Calculated properties

According to DFT (r2SCAN), BaSrMn3As4 (Imm2) has a volume of 24 Å³/atom.

According to PBE+D3, Lu (lutetium) (P6_3/mmc) has a volume of 28 Å³/atom. When it is measured, the volume is 29.69 Å³/atom (diffraction).

At the DFT (PBE) level, LuPd2Si (Pnma) shows a volume of 17 Å³/atom.

At the DFT (r2SCAN) level, Lu4B6O15 (R3) shows a volume of 14 Å³/atom.

At the DFT (PBE) level, Fe6GaAs (P4/mmm) shows a volume of 12 Å³/atom.

At the RPBE level, Ta3MoC2 (P3m1) shows a volume of 14 Å³/atom.

At the r²SCAN+D4 level, AsP3S4 (R3m) shows a volume of 28 Å³/atom.

According to DFT (PBEsol), Cu3Au-type NbIr3 has a volume of 15 Å³/atom. In experiments on it, the volume is 14.72 Å³/atom (diffraction).

At the PET-OMAD-S (machine-learned potential) level, V2MoB6 (R-3m) shows a volume of 8 Å³/atom.

At the DFT (PBE) level, Os3Ir (P63/mmc) shows a volume of 14 Å³/atom.

At the DFT (PBE) level, BaGaSnH (P3m1) shows a volume of 25 Å³/atom.

According to DFT (r2SCAN), LiCrSe2 (P6_3mc) has a volume of 18 Å³/atom.

According to r²SCAN+D4, HfAsI (Pmmn) has a volume of 30 Å³/atom.

At the DFT (PBEsol) level, hcp Mg (P63/mmc) (+1% biaxial strain in the (0001) plane) shows a volume of 23 Å³/atom. In experiments on unstrained Mg (P63/mmc), the volume is 23.24 Å³/atom (diffraction).

At the r²SCAN+rVV10 level, Ba2SnCl6 (P-62m) shows a volume of 27 Å³/atom.

At the DFT (PBEsol) level, Ir (iridium) shows a volume of 14 Å³/atom. Experimentally, it has a volume of 14.15 Å³/atom (diffraction).

According to PET-OMAD-S (machine-learned potential), Sc2Al (P6_3/mmc) has a volume of 21 Å³/atom.

At the rSCAN level, ordered Sc0.5In0.5N (P-4m2) ((001) plane strained biaxially by -0.5%) shows a volume of 15 Å³/atom.

At the DFT (r2SCAN) level, Zn2(SO4)S (C2/m) shows a volume of 15 Å³/atom.

At the DFT (LDA) level, GaBP2 (P3m1) ((0001) plane strained biaxially by +1.2%) shows a volume of 16 Å³/atom.

At the DFT (PBE) level, Li3Al (Fm-3m) shows a volume of 17 Å³/atom.

According to DFT (r2SCAN), Cs3BaI5 (R-3c) has a volume of 57 Å³/atom.

According to r²SCAN+rVV10, KAuTe (Pmma) has a volume of 35 Å³/atom. Measurements on KAuTe (P63/mmc) find a volume of 30.36 Å³/atom (diffraction).

At the DFT (PBEsol) level, Ga2AlN3 (P3m1) shows a volume of 11 Å³/atom.

According to r²SCAN+U, Ni3O4 (Cmmm) has a volume of 10 Å³/atom.

According to DFT (r2SCAN), LiSrAs (P-6m2) has a volume of 24 Å³/atom. In the lab, LiSrAs (Pnma) shows a volume of 23.13 Å³/atom (295 K, diffraction).

According to DFT (PBE), spinel CuCr2Se4 has a volume of 20 Å³/atom. Experiment gives it a volume of 19.72 Å³/atom (293 K, diffraction).

At the DFT (PBEsol) level, ZnSiN2 (R-3m) (+2% biaxial strain in the (11-20) plane) shows a volume of 9 Å³/atom.

According to DFT (r2SCAN), HgPd3S4 (Pm-3n) has a volume of 18 Å³/atom.

At the r²SCAN+U+rVV10 level, NaCrO2 (sodium chromite) (I4_1/amd) shows a volume of 10 Å³/atom.

At the r²SCAN+rVV10 level, Li2Pb2S3 (C2/c) shows a volume of 23 Å³/atom.

According to PET-MAD-S 1.6 (machine-learned potential), CuInSe2 (copper indium diselenide) (P3m1) ((0001) plane strained biaxially by +2%) has a volume of 25 Å³/atom. In the lab, unstrained CuInSe2 (I-42d) shows a volume of 24.30 Å³/atom (293 K, diffraction).